| Compound | Symmetry | Case | Theory | Remark | Result | experiment |
|---|---|---|---|---|---|---|
| Pt₂Ga₂Te₅ | P3̄m1, No. 164 | - | r2SCAN+rVV10 | - | density 8.12 g/cm³; energy above competing phases 28 meV/atom; cohesive energy 3.85 eV/atom; states at Fermi level 0.15 per eV per atom | - |
| SrAg2PbCl8 | P-1 | - | r2SCAN+rVV10 | - | field gradient Vzz (Pb) -3.83 ×10²¹ V/m²; field gradient's asymmetry (Pb) 0.30 | - |
| Cs₄CuAg₃Po₄ | I4̄2m, No. 121 | - | r2SCAN+D3(BJ)-ATM | - | calculated band gap 0.69 eV | - |
| Mn₉Au₃₁ | P4/m, No. 83 | - | r2SCAN | - | nearest neighbours (Mn–Au) 2.83 Å; nearest neighbours (Au–Au) 2.86 Å | - |
| cubic potassium cesium antimonide | - | Sm incorporated on the K sublattice | r2SCAN+rVV10 with HSE06 band edges | further charges may be stable | emission width at 300 K (hole capture at charge +1) 0.30 eV | - |
| CoPdCl4 | C2/c | - | r2SCAN+U+rVV10 | - | volume 22.3 Å³/atom | - |
| Sm₂O₂S (samarium oxysulfide) | P3̄m1, No. 164 | - | rMS-RPBEl | - | density of states within about 0.4 eV of the Fermi level 1.181 states/eV per atom; spin polarisation near the Fermi level 100 %; largest spin moment on one atom 4.988 μB | - |
| Li2Ag3OsO6 | C2/m | - | HSE06 | - | sizes of the largest moments within atomic spheres (Os) 0.42 μB | - |
| UPd₂Si₂ | I4/mmm, No. 139 | - | r2SCAN | - | states at Fermi level with spin-orbit coupling 0.75 per eV per atom | - |
| Pt₃C | R3̄c, No. 167 | - | r2SCAN+rVV10 | - | volume 13.3 Å³/atom | - |
| AgNiPtO₄ | Imma, No. 74 | neutral Ag vacancy, supercell size: 28 atoms, reference: pure elements | AM05 | doubtful: it includes the strain energy of another functional's geometry | defect formation energy 0.38 eV | - |
| Sc(NH3)Br3 | P-1 | - | r2SCAN+rVV10 | - | electrons per atom (filled shells, Br 4p) 5.4; band centre from the valence band top (filled shells, Br 4p) -1.44 eV | - |
| Magnéli phase tetravanadium heptoxide | - | - | r2SCAN+U | - | volume 10.2 Å³/atom | volume = 10.04 Å³/atom (diffraction) |
| ZrWMoS₆ | Cm, No. 8 | ultrathin sheet, 1 monolayer | rVV10 | - | cleavage energy 0.45 J/m2 | - |
| Tl₄VF₇ | C2/m, No. 12 | - | r2SCAN+U | - | sizes of spin moments (with spin-orbit coupling, V) 1.52 μB | - |
| AlGa₃Te₃Se | Cm, No. 8 | biaxially strained by +0.5% in the (001) plane | r2SCAN+D3(BJ) | - | energy relative to the unstrained cell 0.416 meV/atom; mean in-plane stress, positive in tension 0.517 GPa | - |
| YbNi₄As₂ | P4₂/mnm, No. 136 | - | r2SCAN | metallic, and in good metals electrons carry most of the heat | bulk over shear modulus 2.26; longitudinal sound speed 5.00 km/s; transverse sound speed 2.64 km/s; mean sound speed 2.95 km/s; Debye temperature 367 K; minimum lattice thermal conductivity 1.0 W/(m K) | - |
| SrZrCl₆ | R3̄, No. 148 | - | r2SCAN+rVV10 | - | volume 28.0 Å³/atom | - |
| MoHC2O3Cl6 | P-1 | - | r2SCAN+U+rVV10 | - | magnetisation 0.046 T | - |
| Ca3Ga3TaSi2O14 | P321 | neutral Ga vacancy, Ga-rich | r2SCAN | - | unrelaxed formation energy 11.00 eV; change of net moment 1 μB | - |
| a-Ge₁₆Te₅₀S₃₄ | - | - | r2SCAN+rVV10 | a learned potential made the glass; the alloy has partly unmixed; its conductivities tend to be high | Cahill-Pohl minimum thermal conductivity at 300 K 0.26 W/(m K); Cahill-Pohl minimum thermal conductivity at high temperature 0.27 W/(m K); longitudinal speed of sound 2.28 km/s; transverse speed of sound 1.27 km/s | - |
| Ga₅Al | I4/mcm, No. 140 | - | r2SCAN | - | interband ε2 (0.5 eV) 229; interband ε2 (0.75 eV) 120; interband ε2 (1 eV) 82; interband ε2 (1.25 eV) 68; interband ε2 (1.5 eV) 51; interband ε2 (2 eV) 24 | - |
| Rb4CdCl6 | R-3c | - | r2SCAN+rVV10 | - | mean phonon frequency (Rb) 75 cm-1; mean phonon frequency (Cd) 102 cm-1; mean phonon frequency (Cl) 139 cm-1 | - |
| Ag3RhF6 | Fmmm | - | r2SCAN | - | energy of formation -1.40 eV/atom | - |
| CrB-type yttrium monosilicide | Cmcm, No. 63 | - | r2SCAN | - | plasma energy 3.8 eV; root mean square Fermi speed 0.50 ×10⁶ m/s; states of both spins at Fermi level 0.47 per eV per atom; electron phonon coupling lambda 0.26; transport electron phonon coupling 0.31; phonon energy below which half of the transport coupling lies 20 meV | - |
| SrHTe | R3m | - | r2SCAN+rVV10 shifted to the HSE06 gap | - | refractive index at long wavelengths 2.36; electronic permittivity 5.55; refractive index at 589 nm 2.52; birefringence at long wavelengths 0.060; birefringence at 589 nm 0.075; Abbe number 11 | - |
| Cs2Mn3InF12 | R-3m | - | r2SCAN+U | - | net moment 0.00 μB/atom | - |
| Cd₄Zn₂Se₅Te | P3m1, No. 156 | pressure: 0.5 GPa | PET-OMat-S (machine-learned potential) | - | lowest optical phonon at the zone centre (negative if imaginary) 21.83 cm⁻¹ | - |
| LiInTe | R3̄m, No. 166 | - | r2SCAN+rVV10 | - | net moment 0.00 μB/atom | - |
| TlZrPS₅ | P1̄, No. 2 | - | r2SCAN+rVV10 | - | bulk modulus 19 GPa | - |
| TaW₄MoN₆ | P3m1, No. 156 | C incorporated on the N sublattice (site 2 of 6), 1 out of 24 | r2SCAN | - | lattice constant a 2.963 Å; lattice constant c 18.86 Å; mean distance from the doped site to its 4 nearest neighbours 2.064 Å; change in volume per atom 0.404 % | - |
| Rh₅Ir₆Cu | Immm, No. 71 | - | r2SCAN | - | absorption of a small sphere in water (400 to 700 nm) 6.8 μm²/μm³; absorption of a small sphere in water (700 to 1350 nm) 1.5 μm²/μm³ | - |